DFT results

Formula & Symmetry & System & expt. & Functional & Remark & Result \\
\hline
Zn$_{2}$SiS$_{4}$ & I$\bar{4}$2m, no. 121 & - & - & DFT-r2SCAN & - & largest ω$_{LO}$ among the polar modes 557 cm^-1 \\
KTlSb$_{2}$O$_{4}$ & C2, no. 5 & - & - & r2SCAN shifted to the HSE06 gap & - & lowest photon energy with direct absorption coefficient α$_{dir}$ ≥ 1 μm⁻¹ 3.25 eV; calculated absorption onset relative to the band gap 0.54 eV; lowest photon energy with direct absorption coefficient α$_{dir}$ ≥ 10 μm⁻¹ 3.88 eV; 589 nm absorption coefficient due to k-conserving transitions 0.00 per μm; theoretical maximum power conversion efficiency of a 0.5 μm thick solar cell from direct absorption 2.2 % \\
Ni$_{5}$Ir & P4/mmm, no. 123 & - & - & r2SCAN+SOC & - & μ₀M_spin 0.73 T \\
ZrTiZnGa & I-4m2 & - & - & PET-OMat-S (machine-learned potential) & - & compression modulus 105 GPa \\
Li$_{2}$AgNiF$_{6}$ & P1, no. 1 & - & - & r2SCAN+U & - & electron band mass 3.70 m₀ \\
BaVMnP$_{2}$ & I$\bar{4}$m2, no. 119 & - & - & DFT-PBEsol & doubtful & near-Fermi-level density of states (DOS, window half-width ≈ 0.2 eV) 0.606 states/eV per atom; spin polarisation in the vicinity of the Fermi level -32.41 %; highest spin moment of any atom 2.122 μ_B; MAE (positive for easy axis) 0.035 meV per atom; magnetocrystalline anisotropy energy per unit volume (positive values favor an easy axis) 0.301 MJ/m³; orbital part of the moment on the most strongly magnetic element 0.023 μ_B \\
Mg$_{3}$ZnO$_{4}$ & Cmmm, no. 65 & N on the O site, site multiplicity 4, Wyckoff letter h, frac. coords 0.25 0 0.5 & - & r2SCAN with HSE06 band edges & - & 300 K emission peak width (FWHM) for capture of a CBM electron by the 0 charge state 0.69 eV \\
Ni5SiO8 & C2/m & - & - & r2SCAN+U & - & crystal density 5.52 g cm⁻³; energy above the lowest-energy combination of other phases 79 meV per atom \\
Ca$_{2}$BeN$_{2}$ & I4/mmm, no. 139 & - & - & DFT-r2SCAN & - & crystal density 2.70 g cm⁻³; energy above the lowest-energy combination of other phases -38 meV per atom; crystal binding energy relative to isolated atoms 4.66 eV/atom \\
CaBe$_{2}$As$_{2}$ & P$\bar{3}$m1, no. 164 & (10$\bar{1}$2)-oriented surface, outermost layer As, subsurface Be & - & DFT-r2SCAN & - & lowest empty surface level below the bottom of the conduction band 0.20 eV; azimuthally averaged tensile surface stress 0.4 N/m \\
Y$_{2}$SnSi & P2$_{1}$/m, no. 11 & tin-119 Mössbauer spectra & - & DFT-r2SCAN & - & chemical isomer shift of tin relative to SnO$_{2}$ or CaSnO$_{3}$ 1.83 mm/s; quadrupole splitting (QS) at the Sn site 1.29 mm/s; main component V$_{zz}$ of the EFG tensor at Sn -14.9 ×10²¹ V/m²; tin electric field gradient (EFG) asymmetry parameter 0.55 \\
Ti$_{2}$AuAl & P4/mmm, no. 123 & - & - & DFT-r2SCAN & - & compression modulus 138 GPa \\
Na$_{2}$FeH$_{4}$ & Fmmm, no. 69 & spin-parallel state & - & SOGGA & - & near-Fermi-level density of states (DOS, window half-width ≈ 0.4 eV) 0.394 states/eV per atom; spin polarisation in the vicinity of the Fermi level -70.19 %; highest spin moment of any atom 1.089 μ_B \\
PdP$_{2}$ & C2/c, no. 15 & (110)-oriented surface, outermost layer half a layer of Pd, subsurface P, from the bulk band edges & - & DFT-r2SCAN & - & CBM depth below vacuum 4.34 eV \\
LiSnBr3 & Cmc21 & sheet, 2 layers & - & vdW-DF2 & - & CBM depth below vacuum 4.43 eV \\
Th$_{4}$P$_{3}$N$_{2}$ & C2/m, no. 12 & - & - & DFT-r2SCAN & - & density of states at the Fermi level with spin-orbit coupling 0.30 per eV per atom \\
La$_{2}$MoO$_{6}$ & I$\bar{4}$2m, no. 121 & electrons in the conduction band & - & r2SCAN+SOC & - & thermopower at 600 K for a doping level of 1e+18 cm⁻³ -828 μV/K; thermopower at 600 K for a doping level of 1e+19 cm⁻³ -630 μV/K; thermopower at 600 K for a doping level of 1e+20 cm⁻³ -432 μV/K; thermopower at 600 K for a doping level of 1e+21 cm⁻³ -232 μV/K \\
CuGeAsS & R3m & Ge vacancy, in the growth that favours it most & - & r2SCAN with HSE06 band edges & further charges may be stable & charge-state -2 formation energy (E$_{F}$ at the VB maximum) 2.20 eV \\
NiPt & Pmmm, no. 47 & - & Ni0.5Pt0.5 (alloy, Fm-3m): saturation moment per atom = 0.22 μB (average moment per atom) & r2SCAN+SOC & - & μ₀M_spin 0.54 T \\
SrPdPtSi$_{2}$ & I$\bar{4}$m2, no. 119 & Pd 3d5/2 core electrons & - & DFT-HSE06 & - & binding energy with respect to E$_{F}$ 334.57 eV \\
BaSrCa2Sb2O & I4mm & N substituting for O, 1 in 5 & - & DFT-PBEsol & - & calculated largest gap near E$_{F}$ 0.527 eV; calculated ε(lowest unoccupied) − ε(highest occupied) 0.000 eV \\
SrPdGa$_{3}$ & Cmcm, no. 63 & - & - & DFT-r2SCAN & - & percentage change in lattice constant a for a volume change of 1% 0.31; relative change in lattice constant b (%) for a volume expansion of 1% 0.30; percentage change in lattice constant c for a volume change of 1% 0.39 \\
TaIr & Pmma, no. 51 & - & - & DFT-r2SCAN & - & magnetic moment 0.00 μB per atom \\
Hf$_{2}$ZnSb$_{3}$ & P$\bar{4}$m2, no. 115 & - & - & DFT-r2SCAN & - & electronic DOS at the Fermi energy 0.45 per eV per atom \\
Ti$_{2}$WGa$_{2}$ & P4/mbm, no. 127 & - & - & DFT-r2SCAN & - & density of states at the Fermi level with spin-orbit coupling 0.57 per eV per atom \\
InAsTe$_{3}$ & P2$_{1}$/m, no. 11 & (001)-oriented surface & - & the study of adsorption in HSE06+D4 (starting from r2SCAN+rVV10's structures) & at this coverage & adsorption energy of hydrogen from HSE06 with the D4 dispersion correction 0.83 eV \\
Fe$_{6}$Zn$_{2}$Ga & C2/m, no. 12 & - & - & r2SCAN+SOC & - & μ₀M_spin 1.58 T \\
HfZrTa4 & F-43m & - & - & DFT-r2SCAN & - & calculated E$_{g}$ (with SOC) 0.00 eV \\
RbEu(NH2)3 & C2/c & - & - & DFT-r2SCAN & - & minimum N–H interatomic distance 1.02 Å; minimum Eu–N interatomic distance 2.59 Å; minimum Rb–N interatomic distance 3.06 Å \\
Sr$_{2}$PdAuGa$_{4}$ & Amm2, no. 38 & - & - & DFT-r2SCAN & - & plasma frequency 4.40 eV; root-mean-square Fermi velocity 6.37 ×10⁵ m/s; bulk resistivity × electron mean free path 17.2 ×10⁻¹⁶ Ω m²; minimum plasma frequency 3.69 eV; plasma frequency along the direction where it is highest 5.16 eV; resistivity × MFP along the best axis 13.2 ×10⁻¹⁶ Ω m² \\
NbSn$_{3}$S$_{5}$Se$_{3}$ & Cm, no. 8 & at 1 GPa & - & DFT-r2SCAN & - & lattice constant a 12.81 Å; lattice constant b 7.525 Å; lattice constant c 7.350 Å; crystal density 4.843 g cm⁻³; mean NN distance 2.542 Å; shortest bond length from Nb to its first coordination sphere 2.426 Å \\
Sr3CaCu2 & C2/m & - & - & DFT-r2SCAN & - & volume 36.6 Å³/atom \\